Computed values

formula & space group & system & method & remark & calculated band-gap energy [eV] & expt. \\
\hline
ZnCu & No. 59 & - & HISS & doubtful: it relaxed to a cell whose proportions differ from the given one's by over 8% & 0.0 & ZnCu (Pm-3m): band gap = 0 eV (metallic, no gap) \\
Cu$_3$Tm$_2$KSe$_5$ & No. 63 & - & HSE06 & 4f levels left out & 2.0 & - \\
WS$_2$ & No. 187 & - & GW (G0W0@r2SCAN) & - & 2.0 & WS2 (P-6m2): optical gap = 2.0 eV (film, 1 layer, photoluminescence) \\
ScLaCN$_2$O$_2$ & No. 156 & on the lattice of LaYCN2O2 & PBEsol & - & 3.0 & - \\
TlMgNpBr6 & P-31c & - & r2SCAN+U & - & 2.8 & - \\
B1 LaN & - & - & r2SCAN & - & 0.2 & - \\
Zn$_5$TeSe$_4$ & No. 160 & - & GW (G0W0@r2SCAN) & - & 1.7 & - \\
HfH$_2$Se & No. 160 & - & HSE06 & - & 1.1 & - \\
cubic spinel Zn$_2$SiO$_4$ & - & - & PBEsol+U & - & 3.1 & Zn2SiO4 (willemite, R-3): band gap = 5.4 eV \\
Nb$_5$SiAs$_2$(100) & No. 140 & 10.0 Å film & r2SCAN & - & 0.0 & - \\
NpIn$_2$SbO$_8$ & No. 65 & - & r2SCAN & - & 1.2 & - \\
Os$_2$CuBa$_3$O$_9$ & No. 12 & - & HSE06 & - & 1.6 & - \\
Sc3ZrS4 & P2/c & - & HSE06 & - & 0.0 & - \\
In$_2$TiHf$_9$ & No. 123 & - & r2SCAN & - & 0.0 & - \\
BaCu2Ge2O7 & Pnma & - & r2SCAN+U & - & 2.5 & - \\
KSeO$_4$ & No. 2 & +2.25% uniaxial strain along [100], other dimensions held & vdW-DF2 & - & 3.4 & - \\
AsOF & No. 33 & +3% uniaxial strain along [001], other dimensions held & GLLB-SC & - & 6.6 & - \\
Zn$_{0.375}$Mg$_{0.625}$GeAs$_2$ & No. 122 & random substitutional alloy & HSE06 & - & 1.3 & - \\
Mn$_2$HfBa$_3$O$_9$ & No. 164 & +3% shear strain between [0001] and [11-20] & HSE06 & - & 2.6 & - \\
CuMoCa$_2$ & No. 10 & - & r2SCAN & - & 0.0 & - \\
NbTa$_2$C$_3$(001) & No. 63 & 4.4 Å film & LDA & - & 0.0 & - \\
MgBa$_2$Sb$_2$ & No. 164 & - & HSE12 & doubtful: the k-points may have missed a band edge, or a crossing of bands & 0.2 & - \\
GaCo$_3$Hf$_2$ & No. 194 & - & r2SCAN & - & 0.0 & - \\
InNb$_2$Ti & No. 131 & - & HSE06 & - & 0.0 & - \\
YAsS & Pnma & (010) surface, 5.7 Å film & HISS & - & 0.0 & - \\
ZnMgO$_2$ & No. 65 & +0.5% biaxial strain in the (001) plane & PBEsol+D3(BJ)+U & - & 2.4 & Mg0.5Zn0.5O (alloy): band gap = 4.5 eV (film, metastable solid solution) \\
CaMg3S4 & R-3m & - & HSE06 & - & 3.9 & - \\
CuAgF$_5$ & No. 2 & - & r2SCAN & - & 0.7 & - \\
InCuSe$_2$ & No. 121 & - & HSE06 & - & 2.1 & InCuSe2 (chalcopyrite, I-42d): band gap = 1.0 eV (298 K) \\
ZrCuAgSe$_3$ & No. 11 & - & HSE06 & - & 0.9 & - \\
SrHgOSe & P63mc & - & r2SCAN & - & 0.9 & - \\
PdHf$_2$As$_4$ & No. 115 & +2.25% shear strain between [110] and [001] & PBEsol & - & 0.0 & - \\